{"compound": "Dy3CuSiS7", "space_group": "P6_3, no. 173", "method": "HSE06", "remark": "4f levels left out", "theoretical min. direct gap [eV]": 2.94}
{"compound": "Hg2Zn3SeTe4", "space_group": "R3m, no. 160", "method": "Stillinger-Weber (force field)", "atomic volume [A^3/atom]": 29}
{"compound": "MoO(SO4)", "space_group": "P2_1/m, no. 11", "method": "r²SCAN+U", "site magnetic moment (max.) [μB]": 1.55, "spontaneous magnetization [T]": 0.00, "magnetic energy difference ΔE = E_other − E_FM (lowest-energy other order) [meV per magnetic atom]": -4}
{"compound": "SrS4O13", "space_group": "C2/c", "method": "r2SCAN", "second-order elastic constant C46 [GPa]": 4.6}
{"compound": "ReB2-type ruthenium diboride(10-10) surface", "system": "5.0 Å film", "observed": "bulk RuB2 (Pmmn): band gap = 0 eV (a metal, no gap)", "method": "WC", "theoretical band gap E_g [eV]": 0.0}
{"compound": "GdInI6", "space_group": "C2, no. 5", "method": "r²SCAN+rVV10", "main component V_zz of the EFG tensor at Gd [×10²¹ V/m²]": 0.87, "EFG asymmetry (Gd)": 0.48, "abs(C_Q) for Gd [MHz]": 26.7, "max. NQR freq. (Gd) [MHz]": 13.9, "main component V_zz of the EFG tensor at In [×10²¹ V/m²]": -1.20, "EFG asymmetry (In)": 0.48}
{"compound": "CaLu2Ru", "space_group": "P4/mmm, no. 123", "method": "LAK", "DOS near E_F (about ±0.2 eV) [states/eV per atom]": 0.487}
{"compound": "CoF3 (cobalt(III) fluoride)", "space_group": "R-3c, no. 167", "system": "(01-12) surface plane", "method": "r2SCAN", "surface ionisation energy [eV]": 8.7}
{"compound": "SrSi(AsO4)2", "space_group": "C2/m, no. 12", "method": "r2SCAN", "main component V_zz of the EFG tensor at As [×10²¹ V/m²]": -7.11, "EFG asymmetry (As)": 0.00, "abs(C_Q) for As [MHz]": 53.5, "max. NQR freq. (As) [MHz]": 26.7}
{"compound": "Ag5BS4", "space_group": "Pmmn", "method": "HSE06", "theoretical band gap E_g [eV]": 0.4}
{"compound": "FeCu2", "space_group": "P21/m", "method": "r2SCAN", "remark": "not the ground state", "DOS near E_F (about ±0.4 eV) [states/eV per atom]": 0.711, "maximum local spin moment [μB]": 2.899}
{"compound": "ZrSn2O6", "space_group": "P-31m, no. 162", "method": "r²SCAN shifted to the HSE06 gap", "RI (long-wavelength limit)": 1.99, "high-frequency dielectric constant": 3.95, "n(589 nm)": 2.03, "long-wavelength refractive-index anisotropy": 0.049, "birefringence at 589 nm": 0.047, "Abbe number": 38}
{"compound": "HgCd2Cl6", "space_group": "C2/m, no. 12", "method": "r²SCAN+rVV10", "theoretical min. direct gap [eV]": 3.17, "theoretical band gap including spin-orbit coupling [eV]": 2.90}
{"compound": "BeZnTe2(010) surface", "space_group": "Cm, no. 8", "system": "8.2 Å film", "method": "HISS", "remark": "doubtful: it includes the strain energy of another functional's geometry", "surface energy γ [J/m²]": 0.4}
{"compound": "LaAg2Al2", "space_group": "I4/mmm, no. 139", "system": "+3% uniaxial strain along [110]", "method": "vdW-DF3-opt2", "atomic volume [A^3/atom]": 21}
{"compound": "Re2As3P5", "space_group": "P1, no. 1", "method": "PBEsol", "wavenumber of the lowest-lying optical phonon at the Brillouin zone centre (negative if imaginary) [cm^-1]": 106.8}
{"compound": "Sc2ZrMg", "space_group": "Pmmm, no. 47", "method": "PBEsol", "wavenumber of the lowest-lying optical phonon at the Brillouin zone centre (negative if imaginary) [cm^-1]": 112.6, "λ": 0.888, "mean free path of electrons at 300 K [nm]": 1.642}
{"compound": "Cu2Ga2Se3S", "space_group": "C2, no. 5", "system": "at 4 GPa", "method": "AM05+U", "atomic volume [A^3/atom]": 20}
{"compound": "PdAl2Cl8", "space_group": "P2_1/c, no. 14", "method": "r²SCAN+rVV10", "average net Bader charge per Pd atom [e]": 0.72, "average net Bader charge per Al atom [e]": 2.45, "average net Bader charge per Cl atom [e]": -0.70}
{"compound": "LiAl5Se8", "space_group": "P-42m, no. 111", "method": "r²SCAN+rVV10", "theoretical min. direct gap [eV]": 2.57}
{"compound": "RbSr2OsO5", "space_group": "Immm", "method": "r2SCAN", "electron m* (∥ a) [m0]": 0.75, "conduction-band effective mass along c [m0]": 11, "electron effective mass along [010] [m0]": 28}
{"compound": "Ti3BO(132) surface", "space_group": "Cmcm, no. 63", "method": "r2SCAN", "workfunction [eV]": 3.6}
{"compound": "C15H15F3O", "space_group": "P21", "method": "r²SCAN+rVV10", "atomic volume [A^3/atom]": 9}
{"compound": "Sc12Ni6Ga", "space_group": "Im-3, no. 204", "method": "r2SCAN", "N_3d(E_F) of Sc in states/(eV·Sc atom)": 0.90, "N_3d(E_F) of Ni in states/(eV·Ni atom)": 0.37, "N_4s(E_F) of Ga in states/(eV·Ga atom)": 0.008, "N_4p(E_F) of Ga in states/(eV·Ga atom)": 0.35}
{"compound": "wurtzite ZnO", "space_group": "P63mc", "system": "N on O's site next to Na on Zn's site", "method": "HSE06", "remark": "a level of Na_Zn may be missing", "binding energy of the complex for (N_O-Na_Zn)^{-} formed from N_O^{0} + Na_Zn^{-} (energy cost of separating the pair) [eV]": 0.36}
{"compound": "Mg2Cu3Si-type Mn2Co3Ge", "method": "r2SCAN", "atomic volume [A^3/atom]": 13}
{"compound": "CuScSeS", "space_group": "C2/m, no. 12", "system": "electrons", "method": "r²SCAN + spin-orbit coupling", "remark": "The undoped crystal's own electrons and holes change the coefficient by 10 μV/K or more up to 10¹⁸ per cm³ at 900 K, and the second set's often at heavier doping and lower temperature too. Those values hang on the gap, and on giving electrons and holes the same relaxation time. r2SCAN usually makes a gap too narrow. HSE06 gives these bands a gap of 1.63 eV", "peak relaxation-time-normalized power factor at 300 K [×10¹⁰ W/(m K² s)]": 13, "peak relaxation-time-normalized power factor at 600 K [×10¹⁰ W/(m K² s)]": 32, "peak relaxation-time-normalized power factor at 900 K [×10¹⁰ W/(m K² s)]": 57}
{"compound": "YPSe3S", "space_group": "P-1", "method": "r²SCAN and r²SCAN+rVV10", "maximum polar-mode LO frequency ω_LO [cm^-1]": 596}
{"compound": "CuAu-ordered GaAlAs2", "space_group": "P-4m2, no. 115", "method": "r²SCANh, of the electrons alone, at long wavelengths", "optical anisotropy Δn": 0.000, "refraction index": 3.033}
{"compound": "scheelite lutetium niobate", "space_group": "I4_1/a, no. 88", "system": "oxygen self-interstitial", "method": "r²SCAN with HSE06 band edges", "E_ZPL (electron capture, initial charge 0) [eV]": 2.69, "classical barrier height E_b for radiationless electron capture at defect charge 0 [eV]": 0.02}
{"compound": "LiGeBO4", "space_group": "I-4, no. 82", "system": "holes", "method": "r²SCAN + spin-orbit coupling", "thermoelectric power at 900 K and a carrier density of 1e+18 cm⁻³ [μV/K]": 915, "thermoelectric power at 900 K and a carrier density of 1e+19 cm⁻³ [μV/K]": 717, "thermoelectric power at 900 K and a carrier density of 1e+20 cm⁻³ [μV/K]": 518, "thermoelectric power at 900 K and a carrier density of 1e+21 cm⁻³ [μV/K]": 320}
{"compound": "SiCN2", "space_group": "Pmn2_1, no. 31", "system": "+3% biaxial strain in the (001) plane", "method": "PBEsol", "static ε_r": 9}